DFT results

NaLiBa2H6 in #123 by r²SCAN → magnetic moment 0.00 μB/atom
YAl2N3 in P-3m1 by PBE0@PBE → calculated band gap 2.45 eV
AgSbP2Se6 in #4 by r²SCAN → volume 26.0 Å³/atom
CdI2-type palladium ditelluride, -3% axial strain in the [11-20] direction by GGA-PBE → calculated band gap 0.00 eV [expt.: unstrained PdTe2 (P-3m1): band gap = 0 eV (a metal, no gap)]
Li4HfO4 in #63 by HSE → volume 10.6 Å³/atom
YBiTe3 in #166 by HSE → calculated least direct gap 1.43 eV
CsHgCl3 in #123 by HSE → calculated band gap 3.04 eV
NaP3 in #166 by GGA-PBEsol → bulk modulus 13 GPa
Hg3ZrS2Cl6 in #14 by a calculation of effective masses (r2SCAN on HSE06+D3's structure, without spin-orbit coupling) → hole mass in the lightest direction 1.85 mₑ, hole mass in the heaviest direction 7.92 mₑ, holes' distance to the next band at their edge 0.10 eV, electrons' least distance to the next band, among the states near their edge 0.00 eV, holes' least distance to the next band, among the states near their edge 0.00 eV, distance from the electrons' edge to the other spin's 0.00 eV
InBP2 in #115 by GGA-PBEsol (remark: doubtful) → density of states within about 0.2 eV of the Fermi level 0.023 states/eV per atom
hexagonal LaCl3 in P63/m by GGA-PBE → static dielectric constant 10.2 [expt.: static permittivity = 8.45 (hexagonal, single crystal, in the basal plane, 293 K, IR reststrahlen reflection fit)]
TlYTe2 in #166 by r2SCAN+rVV10 → density 6.65 g/cm³, energy above competing phases -54 meV/atom [expt.: density = 6.49 g/cm³ (α-NaFeO2 type, X-ray density)]
CaPtSi3 in #107 by GGA-PBEsol → phonon-limited resistivity at 300 K along the best direction 20.15 μΩ cm, ratio of the highest to the lowest resistivity by direction 1.35, phonon-limited resistivity at 77 K by Ziman's formula 2.80 μΩ cm, rise of the phonon-limited resistivity with temperature at 300 K 0.39 % per K, Drude lifetime of the electrons at 300 K 9.9 fs, plasma energy in PBEsol 4.73 eV
AuBiIn in #216 by GGA-PBEsol → lowest optical phonon at the zone centre (negative if imaginary) 86.33 cm⁻¹
TaWMoN3 in #156 by r²SCAN → density of states within about 0.2 eV of the Fermi level 0.447 states/eV per atom, shear modulus (Hill average) 181.7 GPa, Young's modulus (Hill average) 468.5 GPa, elastic constant C11 654.5 GPa, elastic constant C12 180.6 GPa, elastic constant C13 237.2 GPa
La3AsO4(AsO4)(N3) in #1 by r2SCAN+rVV10 → density 5.27 g/cm³, cohesive energy 5.71 eV/atom
D019 Fe3Ge by r²SCAN → magnetic moment 1.91 μB/atom [expt.: net moment = 1.5 μB/atom (by magnetisation measurements)]
KCoMnF7 in #2 by r2SCAN+U → largest atomic moment 2.57 μB, magnetisation 0.00 T, lead of parallel spins over the best other order -1 meV per magnetic atom
Bi3SbTe6 in #6, two-dimensional (2D) nanosheet, 2-layer slab by PBE+D3(BJ) → cleavage energy 0.43 J/m2
Sr2HfTiO6 in #87, Ni_{Ti} center, 1 of 4 replaced by GGA-PBEsol → lattice constant a 5.577 Å, lattice constant c 7.989 Å, mean distance from the doped site to its 6 nearest neighbours 1.902 Å, change in volume per atom -1.484 %
BaAlGa in P-6m2 by r²SCAN → resistivity times mean free path, ρλ (mean over directions) 26.61 10⁻¹⁶ Ω m², resistivity times mean free path, ρλ (in the basal plane) 20.13 10⁻¹⁶ Ω m², resistivity times mean free path, ρλ (along c) 74.80 10⁻¹⁶ Ω m², Poisson's ratio (Hill average) 0.215, longitudinal speed of sound in a polycrystal 4.238 km/s, transverse speed of sound in a polycrystal 2.555 km/s
L12 FePt3 in #221, double counting: fixed, kelvin: 600 by PBEsol+DMFT at 600 K with a fixed double counting → magnetic ions' share of the states at the poorer edge of the gap by DMFT, taken as 0 if there is no gap or a wide band sets it 0.0 %
C15 ZrZn2 in #227 by r²SCAN (remark: doubtful) → resistivity at 300 K 89.0 μΩ cm
ZrWSi in P3m1 by GGA-PBEsol (remark: without LO-TO splitting) → highest zone-center phonon 427 cm-1
Y2TcH6 in #225, ISPIN = 1 by r²SCAN → calculated band gap 0.00 eV
InTaS2 in R3m by r2SCAN with spin-orbit coupling → mean spin splitting at the Fermi level in r2SCAN 111 meV
Li3ZnGe in R3m by r²SCAN → formation energy -0.32 eV/atom
AgBiTe2 in R-3m by rev-vdW-DF2 → density of states within about 0.2 eV of the Fermi level 0.144 states/eV per atom
10H-plumbous iodide in #156, two-dimensional (2D) nanosheet, 2-layer slab by r2SCAN+D3(BJ) → mean distance to the nearest neighbour 3.244 Å, height between the outermost atoms 10.85 Å, mean spacing of the layers 7.093 Å
Sc2PtC in #194 by r²SCAN → density 7.76 g/cm³, energy above competing phases 127 meV/atom, cohesive energy 6.16 eV/atom
Ca2Pb in Pnma by r²SCAN → magnetic moment 0.00 μB/atom
Na4BaAs2Se in I4/mcm by r2SCAN+rVV10 → density 3.51 g/cm³, energy above competing phases 145 meV/atom, cohesive energy 2.81 eV/atom, states at Fermi level 0.08 per eV per atom